Computed values

manganese disilicide (I4/mmm) by r2SCAN+rVV10 -> largest atomic magnetic moment 1.40 Bohr magnetons, magnetic polarization J 0.00 T, magnitude of the spin polarization at the Fermi level 0.00 %, energetic preference for ferromagnetism over the lowest-lying alternative ordering -17.8 meV per magnetic atom
Nb2HgS4 (R-3m) by r2SCAN+rVV10 (remark: the magnetic order is undecided) -> largest atomic magnetic moment 0.32 Bohr magnetons, magnetic polarization J 0.00 T, magnitude of the spin polarization at the Fermi level 0.00 %, energetic preference for ferromagnetism over the lowest-lying alternative ordering -0.4 meV per magnetic atom
CuCrO2 (R-3m) by r2SCAN+U -> largest atomic magnetic moment 2.44 Bohr magnetons, magnetic polarization J 0.00 T, energetic preference for ferromagnetism over the lowest-lying alternative ordering -7 meV per magnetic atom [observed: ordered moment = 2.8 μB (for Cr, give or take 0.2, the largest moment of an elliptical helix, at 5 K, by neutron diffraction, on a single crystal)]
GaCo2Y2 (Immm) by DFT (r2SCAN) -> largest atomic magnetic moment 1.53 Bohr magnetons, magnetic polarization J 0.29 T, magnitude of the spin polarization at the Fermi level 21 %, energetic preference for ferromagnetism over the lowest-lying alternative ordering 53 meV per magnetic atom
SnMnO4 (I4_1md) by DFT (r2SCAN) -> largest atomic magnetic moment 2.49 Bohr magnetons, magnetic polarization J 0.00 T, energetic preference for ferromagnetism over the lowest-lying alternative ordering -16 meV per magnetic atom
GaVTi2 (F-43m) by DFT (r2SCAN) -> largest atomic magnetic moment 2.39 Bohr magnetons, magnetic polarization J 0.34 T, magnitude of the spin polarization at the Fermi level 20 %, energetic preference for ferromagnetism over the lowest-lying alternative ordering 138 meV per magnetic atom
Al3IrOs (I4mm) by DFT (r2SCAN) (remark: the magnetic order is undecided) -> largest atomic magnetic moment 0.08 Bohr magnetons, magnetic polarization J 0.01 T, magnitude of the spin polarization at the Fermi level 43 %
Ni3Co (Pmma) by DFT (r2SCAN) -> largest atomic magnetic moment 2.01 Bohr magnetons, magnetic polarization J 1.11 T, magnitude of the spin polarization at the Fermi level 75 %, energetic preference for ferromagnetism over the lowest-lying alternative ordering 76 meV per magnetic atom [observed: Ni3Co (alloy, Fm-3m): saturation moment per atom = 0.9625 μB (magnetic induction); Ni3Co (Fm-3m): ordered moment = 1.9 μB (for Co, neutron diffraction)]
ZrNb2O5 (R-3) by DFT (r2SCAN) (remark: the magnetic order is undecided) -> largest atomic magnetic moment 0.09 Bohr magnetons
Al7CrTi24 (P-6m2) by DFT (r2SCAN) -> largest atomic magnetic moment 3.07 Bohr magnetons, magnetic polarization J 0.00 T, magnitude of the spin polarization at the Fermi level 0.00 %, energetic preference for ferromagnetism over the lowest-lying alternative ordering -11 meV per magnetic atom
Ti4Li3O8 (R-3m) by DFT (r2SCAN) -> largest atomic magnetic moment 0.54 Bohr magnetons, magnetic polarization J 0.00 T, magnitude of the spin polarization at the Fermi level 0.00 %, energetic preference for ferromagnetism over the lowest-lying alternative ordering -14 meV per magnetic atom
ThGaO (R-3m) by DFT-PBEsol (remark: the magnetic order is undecided) -> largest atomic magnetic moment 0.05 Bohr magnetons, magnetic polarization J 0.05 T, magnitude of the spin polarization at the Fermi level 45 %
Mn13Zn10CuTe24 (C222) by r2SCAN+rVV10 -> largest atomic magnetic moment 4.34 Bohr magnetons, magnetic polarization J 0.12 T, magnitude of the spin polarization at the Fermi level 100 %, energetic preference for ferromagnetism over the lowest-lying alternative ordering -50 meV per magnetic atom
orthorhombic dichromium boride by DFT (r2SCAN) -> largest atomic magnetic moment 1.15 Bohr magnetons, magnetic polarization J 0.00 T, magnitude of the spin polarization at the Fermi level 0.00 %, energetic preference for ferromagnetism over the lowest-lying alternative ordering -11 meV per magnetic atom
Ta3TiN4 (P-6m2) by DFT (r2SCAN) -> largest atomic magnetic moment 0.11 Bohr magnetons, magnetic polarization J 0.09 T, magnitude of the spin polarization at the Fermi level 37 %
NiCu2SiO6 (R3) by r2SCAN+U -> largest atomic magnetic moment 1.39 Bohr magnetons, magnetic polarization J 0.26 T, energetic preference for ferromagnetism over the lowest-lying alternative ordering -83 meV per magnetic atom
Sn3Pd13Ni4 (P4/mmm) by DFT-PBEsol (remark: the magnetic order is undecided) -> largest atomic magnetic moment 0.81 Bohr magnetons, magnetic polarization J 0.15 T, magnitude of the spin polarization at the Fermi level 72 %, energetic preference for ferromagnetism over the lowest-lying alternative ordering 0.0 meV per magnetic atom
Gd3Be4ScAl4O16 (Pm) by DFT (r2SCAN) (remark: the magnetic order is undecided) -> largest atomic magnetic moment 6.82 Bohr magnetons, magnetic polarization J 0.28 T, energetic preference for ferromagnetism over the lowest-lying alternative ordering -1 meV per magnetic atom
TaMn6RuAs2 (P4mm) by DFT (r2SCAN) (remark: the magnetic order is undecided) -> largest atomic magnetic moment 3.82 Bohr magnetons, magnetic polarization J 0.04 T, magnitude of the spin polarization at the Fermi level 9 %, energetic preference for ferromagnetism over the lowest-lying alternative ordering -195 meV per magnetic atom
Os2Mn3Nb (C2/m) by DFT (r2SCAN) -> largest atomic magnetic moment 3.62 Bohr magnetons, magnetic polarization J 0.00 T, magnitude of the spin polarization at the Fermi level 0.00 %, energetic preference for ferromagnetism over the lowest-lying alternative ordering -175 meV per magnetic atom
Mn2HTeBr (C2) by r2SCAN+rVV10 -> largest atomic magnetic moment 3.54 Bohr magnetons, magnetic polarization J 0.00 T, energetic preference for ferromagnetism over the lowest-lying alternative ordering -99 meV per magnetic atom
NiGaAlO4 (Imma) by r2SCAN+U+rVV10 -> largest atomic magnetic moment 1.67 Bohr magnetons, magnetic polarization J 0.00 T, energetic preference for ferromagnetism over the lowest-lying alternative ordering -7 meV per magnetic atom
Co2KSe2 (I4/mmm) by DFT-PBEsol -> largest atomic magnetic moment 0.81 Bohr magnetons, magnetic polarization J 0.23 T, magnitude of the spin polarization at the Fermi level 33 %, energetic preference for ferromagnetism over the lowest-lying alternative ordering 6 meV per magnetic atom [observed: ordered moment = 0.72 μB (single crystal, for Co, SQUID-VSM magnetisation)]
MnMgN2 (R-3m) by DFT (r2SCAN) -> largest atomic magnetic moment 2.57 Bohr magnetons, magnetic polarization J 0.00 T, energetic preference for ferromagnetism over the lowest-lying alternative ordering -39 meV per magnetic atom